DFT results

K2PbCoCl6 (P-1) by r2SCAN+U+rVV10 -> VB1–VB2 splitting in the spin channel of the VBM 0.16 eV
monoclinic Rb₂BiUTe₄ (P2/m, monoclinic) by r2SCAN+rVV10 -> U-projected spin moment magnitude from a calculation with spin-orbit coupling 2.63 μ_B
HZO (P2₁, monoclinic), S_O, site at 0.43 0.14 0.37, multiplicity 2, Wyckoff letter a by HSE (remark: further charges may be stable) -> transition level (4+/2+) above Ev 1.44 eV, transition level (4+/2+) below Ec 4.30 eV, transition level (2+/0) above Ev 1.98 eV, transition level (2+/0) below Ec 3.75 eV, acceptor level (0/−) above Ev 5.31 eV, acceptor level (0/−) below Ec 0.42 eV
monoclinic Ag₂Al₂Se₃Te (C2, monoclinic) by GGA-PBEsol -> volume 25.4 Å³ per atom
stannite CuZn₂InSe₄ by HSE06, on the structure from r2SCAN+rVV10, of the electrons alone, at long wavelengths -> HSE06 refractive index 2.631, HSE06-calculated refractive-index anisotropy Δn 0.021
monoclinic In₂GaAlTe₄ (C2, monoclinic) by r2SCAN + spin-orbit coupling (remark: The undoped crystal's own electrons and holes change the coefficient by 10 μV/K or more up to 10¹⁹ per cm³ at 600 K and up to 10²⁰ at 900 K, and the second set's often at heavier doping and lower temperature too. Those values, of which some even have their sign reversed, hang on the gap, and on giving electrons and holes the same relaxation time. r2SCAN usually makes a gap too narrow. HSE06 gives these bands a gap of 0.70 eV) -> intrinsic thermopower at 300 K with a scattering rate proportional to the density of states -417 μV/K, intrinsic thermopower at 600 K with a scattering rate proportional to the density of states -182 μV/K, intrinsic thermopower at 900 K with a scattering rate proportional to the density of states -135 μV/K
monoclinic In₃GaAl₂As₆ (Cm, monoclinic), +2.4% biaxial strain in (001), no Poisson relaxation by r2SCANh -> strong-absorption edge at α = 10 × 10⁴ cm⁻¹ 2.233 eV, spectral reflectance at 589 nm 33.76 %, real part of the complex refractive index at 589 nm 3.738, k at 589 nm 0.350, real part of the complex refractive index at 193 nm 1.527, k at 193 nm 2.730
ZrNbC2 (R-3m) by r²SCAN -> calculated band gap 0.00 eV
orthorhombic lithium metagermanate (Cmc2₁, orthorhombic) by HSE -> calculated band gap 5.67 eV; vs experiment: optical gap 6.0 eV
monoclinic KFeSe₂ (C2/c, monoclinic), (001) in-plane biaxial strain of -0.75% by HSE (remark: doubtful: the k-points may have missed a band edge, or a crossing of bands) -> calculated band gap 2.01 eV
BiRu2O7 (I212121) by r²SCAN -> volume 13.2 Å³ per atom
triclinic LiPa₉O₂₀ (P-1, triclinic) by r²SCAN -> ρλ along the worst axis 122 ×10⁻¹⁶ Ω m², transport spin polarization 100 %
rhombohedral tricalcium tungstate (R3, rhombohedral), gap: HSE06, wavelength: 589, thickness: 500 by r2SCAN with independent particles and HSE06's gap, where absorption reaches 1 per μm (remark: by direct transitions alone, 0.07 eV above the indirect gap) -> E(α = 1 μm⁻¹) 5.17 eV
TlSmSiSe4 (P21/m) by r2SCAN+rVV10 shifted to the HSE06 gap -> long-wavelength index of refraction 2.61, high-frequency relative permittivity 6.80, real part of the complex refractive index at 589 nm 2.80, birefringence Δn at long wavelengths 0.078, birefringence value (Δn) at λ = 589 nm 0.090, direct absorption onset at α = 1 μm⁻¹ 3.03 eV
rhombohedral Al₄Si (R-3m, rhombohedral) by r2SCAN, from the Fermi surface -> mean plasma energy ħω_p 11.11 eV
orthorhombic Ba₂Pd₂Ga (Immm, orthorhombic) by r²SCAN -> average Bader charge of Ba 1.13 e, average Bader charge of Pd -0.98 e, average Bader charge of Ga -0.29 e
amorphous Ga46Sn44Zn10 oxide by r2SCAN+rVV10 (remark: a learned potential made the glass) -> mean Z*_Ga 3.05 e, mean Z*_O -2.05 e, mean Z*_Sn 4.09 e, mean Z*_Zn 2.22 e
Cs2BiWO4(PO4) (Ibca) by r²SCAN -> avg. on-site spring constant k of Cs 39 N/m, avg. on-site spring constant k of Bi 157 N/m, avg. on-site spring constant k of W 1063 N/m, avg. on-site spring constant k of P 952 N/m, avg. on-site spring constant k of O 277 N/m
tetragonal Y₂ScGaC (P4/mmm, tetragonal) by LDA -> calculated band gap 0.00 eV
monoclinic Ac₂O(CN₂)₂ (C2/c, monoclinic) by r²SCAN -> electron effective mass me* at 7° from the (001) normal 0.72 m_e, electron effective mass me* at 7° from a 1.1 m_e, electron effective mass along b 2.1 m_e
fcc Pd (111) on top of tetragonal MoO₂ (101) by r2SCAN+rVV10 -> W_sep 2.55 J/m^2, shortest distance across the interface 2.11 Å
rhombohedral ScIn₂CrO₆ (R3, rhombohedral), for T = 600 K by r2SCAN+U -> lattice thermal conductivity κL in the a direction 5.5 W/m-K, κL,b 5.5 W/m-K, lattice part of the thermal conductivity along c 5.5 W/m-K
triclinic Pt₂Te₂Cl₃F (P1, triclinic) by HSE -> calculated band gap 1.49 eV
tetragonal Y₂CrPt₃Ge₄ (P-4m2, tetragonal) by r²SCAN -> electric field gradient Vzz at Y 3.84 ×10²¹ V/m², EFG asymmetry (Y) 0.27, electric field gradient Vzz at Cr -1.83 ×10²¹ V/m², EFG asymmetry (Cr) 0.00, magnitude of the Cr quadrupole coupling constant 6.64 MHz, frequency of the uppermost Cr NQR line 3.32 MHz
Dion–Jacobson layered perovskite CsLaNb₂O₇ by r²SCAN -> electric field gradient Vzz at Cs 1.93 ×10²¹ V/m², EFG asymmetry (Cs) 0.00, magnitude of the Cs quadrupole coupling constant 0.160 MHz, frequency of the uppermost Cs NQR line 0.034 MHz, electric field gradient Vzz at La 3.70 ×10²¹ V/m², EFG asymmetry (La) 0.00
tetragonal BiGaO₂S (P4mm, tetragonal) by r²SCAN -> Raman shift of the strongest line 167 1/cm, strongest Raman peak area as % of total spectral area 31, differential Raman cross section per unit volume of the strongest line 750 ×10⁻⁹ per cm per sr, spectrally integrated Raman efficiency (all bands) 2400 ×10⁻⁹ per cm per sr, average electronic dielectric constant 6.43
rhombohedral Y₆TeS₁₂ (R-3, rhombohedral) by r²SCAN -> C15 -0.5 GPa
Hf4MoGa (P4/mcc), on the lattice of Hf4FeGa by HISS+SOC -> DOS within ~0.4 eV of EF 0.756 states/eV per atom
Fr4HfS4 (I-42m) by r2SCAN+rVV10 -> conduction-band effective mass 0.39 m_e
orthorhombic PrCo₂In (Pmma, orthorhombic) by r²SCAN -> occupation n_5p per In atom 2.3, barycentre of the filled part of the In 5p band referenced to the Fermi energy -2.35 eV
triclinic C₁₈H₁₈N₂O (P-1, triclinic) by r2SCAN + spin-orbit coupling -> spin-splitting energy ΔE (VB) 0.00 meV, spin-splitting parameter α of the valence band 0.00 eV Å, spin-splitting energy ΔE (CB) 0.00 meV, spin-splitting parameter α of the conduction band 0.00 eV Å
trigonal Tl₂GeAs₂S₆ (P-3, trigonal) by r2SCAN+rVV10 -> electric field gradient Vzz at As -18.6 ×10²¹ V/m², EFG asymmetry (As) 0.00, magnitude of the As quadrupole coupling constant 140 MHz, frequency of the uppermost As NQR line 70.0 MHz, electric field gradient Vzz at S -15.1 ×10²¹ V/m², EFG asymmetry (S) 0.90